| formula | space group | case | method | remark | result | experiment |
|---|---|---|---|---|---|---|
| alpha-Mg3Bi2 | P-3m1 | electrons | HSE06 + spin-orbit coupling | - | S (900 K, doping 1e+18 cm⁻³) -76 μV K⁻¹; S (900 K, doping 1e+19 cm⁻³) -77 μV K⁻¹; S (900 K, doping 1e+20 cm⁻³) -86 μV K⁻¹; S (900 K, doping 1e+21 cm⁻³) -76 μV K⁻¹ | - |
| RbAg₂BiBr₆ | R3, rhombohedral | - | r2SCAN+rVV10 | - | electron occupation of the 4p subshell per rubidium atom 6.0; band center ε_4p − E_VBM of occupied Rb states -10.23 eV; electron occupation of the 4d subshell per silver atom 9.9; band center ε_4d − E_VBM of occupied Ag states -2.37 eV; electron occupation of the 6s subshell per bismuth atom 2.0; band center ε_6s − E_VBM of occupied Bi states -10.33 eV | - |
| Cr₂GaB | P6₃/mmc, hexagonal | - | r2SCAN | - | V/N 11.5 Å3/atom | - |
| InTaO4 | F-43m | - | PBEsol | - | V/N 29.4 Å3/atom | InTaO4 (P2/c): volume 11.98 Å³/atom (diffraction) |
| SrGe₂ | R-3m, rhombohedral | - | r2SCAN | - | plasma energy 1.68 eV; Fermi velocity v_F (rms) 4.56 ×10⁵ m/s; electrical resistivity times electron MFP 92.7 ×10⁻¹⁶ Ω m²; minimum plasma frequency 1.42 eV; ω_p,max 2.11 eV; ρ × λ (best axis) 71.6 ×10⁻¹⁶ Ω m² | - |
| PbIrF7 | P-1 | - | r2SCAN+rVV10 | - | E above hull 0.0 meV per atom; cohesive energy 3.91 eV atom⁻¹; mass per unit volume 7.40 g cm⁻³; formation energy per atom including spin-orbit coupling -2.015 eV atom⁻¹ | - |
| Lu6WO12 | R-3 | interstitial Lu | r2SCAN with HSE06 band edges | - | number of unpaired electrons in the +3 charge state 0.00; number of unpaired electrons in the +2 charge state 1 | - |
| zinc blende CdSe | F-43m, cubic | +1% strain applied along the [110] axis | WC | - | V/N 28.1 Å3/atom | unstrained CdSe (P63mc): volume 28.05 Å³/atom (diffraction) |
| CaGaN | P4/nmm, tetragonal | - | HSE06 | - | D(E) averaged from about 0.2 eV below to about 0.2 eV above E_F 0.120 states/eV per atom | - |
| La₂MgAl | Fm-3m, cubic | - | r2SCAN | - | real relative permittivity (n² − k²) at 633 nm -3.2; imaginary permittivity ε″ at 633 nm 27 | - |
| K₃GeO₃(NH₂) | P-1, triclinic | for T = 300 K | r2SCAN | - | cubic anharmonic force as a percentage of the harmonic force at classical thermal displacements 20; percent 4-phonon contribution to τ⁻¹ of heat-carrying phonons 14; percentage contribution of tunneling to thermal conductivity 33 | - |
| P6/mmm TaB2(10-11) on P-6m2 WN(10-10) | - | - | r2SCAN+rVV10 | - | ideal work of separation (W_sep) 1.66 J/m^2; shortest interfacial contact distance 1.57 Å; work function difference (TaB₂ minus WN) -0.578 eV | - |
| CdZn₄SeTe₄ | R3m, rhombohedral | - | HSE06 | - | unit-cell edge length a 4.338 Å; lattice parameter c 53.39 Å; mass per unit volume 5.514 g cm⁻³; mean distance to the closest neighbouring atom 2.624 Å | - |
| DySe₂ | P4/nmm, tetragonal | - | r2SCAN + spin-orbit coupling | The undoped crystal's own electrons and holes change the coefficient by 10 μV/K or more up to 10²⁰ per cm³ at 300 K, up to 10²¹ at 600 K and up to 10²¹ at 900 K, and the second set's often at heavier doping and lower temperature too. Those values hang on the overlap, and on giving electrons and holes the same relaxation time. r2SCAN can close a real gap | intrinsic S_aa(300 K) 0 μV K⁻¹; intrinsic S_aa(600 K) 1 μV K⁻¹; intrinsic S_aa(900 K) 1 μV K⁻¹; thermoelectric power of the undoped crystal parallel to the c axis at 300 K 4 μV K⁻¹; thermoelectric power of the undoped crystal parallel to the c axis at 600 K -7 μV K⁻¹; thermoelectric power of the undoped crystal parallel to the c axis at 900 K -23 μV K⁻¹ | - |
| SrCaCdAsP | Cmc21 | - | HSE06 | - | computed band gap E_g 1.58 eV | - |
| KPbGaF₆ | P312, trigonal | - | r2SCAN | - | computed band gap E_g 4.76 eV | - |
| Sc₂C | Pnnm, orthorhombic | - | PBEsol | - | formation energy from the elements -0.42 eV atom⁻¹ | - |
| Y₅Ga₂Te | I4/mcm, tetragonal | - | r2SCAN | - | electron population outside the atomic regions per formula unit 0.21 | - |
| In₂MnZnF₆ | Fm-3m, cubic | Fe on the Mn site, 1 of 4 replaced | HSE06 | - | computed energy gap between occupied and unoccupied states 3.034 eV; net magnetic moment of the simulation cell (spin only) 19 μ_B; largest local magnetic moment (spin contribution) 4.641 μ_B | - |
| Ca₃Fe₄P₄ | I-43m, cubic | - | r2SCAN | - | band gap pressure coefficient 18.6 meV/GPa; computed ∂E_g/∂(ln V) -1.36 eV; computed direct-gap volume deformation potential a_V -0.59 eV; d ln M/d ln V 1.60; bulk modulus −V(∂P/∂V) 72.7 GPa | - |
| CaAg₂GeS₄ | I222, orthorhombic | -0.75% strain applied along the [100] axis | evGW0@r2SCAN | - | computed E_g^dir 2.235 eV | - |
| Sr3Fe2Ge3O12 | Ia-3d | - | r2SCAN+U | - | valence-band separation E_v1 − E_v2 within the VBM spin channel 0.00 eV | - |
| Pu₂Rh₂In | P4/mbm, tetragonal | - | r2SCAN | - | plasma energy 2.59 eV; Fermi velocity v_F (rms) 2.12 ×10⁵ m/s; electrical resistivity times electron MFP 19.9 ×10⁻¹⁶ Ω m²; minimum plasma frequency 2.41 eV; ω_p,max 2.93 eV; ρ × λ (best axis) 15.9 ×10⁻¹⁶ Ω m² | - |
| Mg(AsF₆)₂ | P-1, triclinic | electron transport | HSE06 + spin-orbit coupling | - | S (300 K, doping 1e+18 cm⁻³) -476 μV K⁻¹; S (300 K, doping 1e+19 cm⁻³) -281 μV K⁻¹; S (300 K, doping 1e+20 cm⁻³) -112 μV K⁻¹; S (300 K, doping 1e+21 cm⁻³) -25 μV K⁻¹ | - |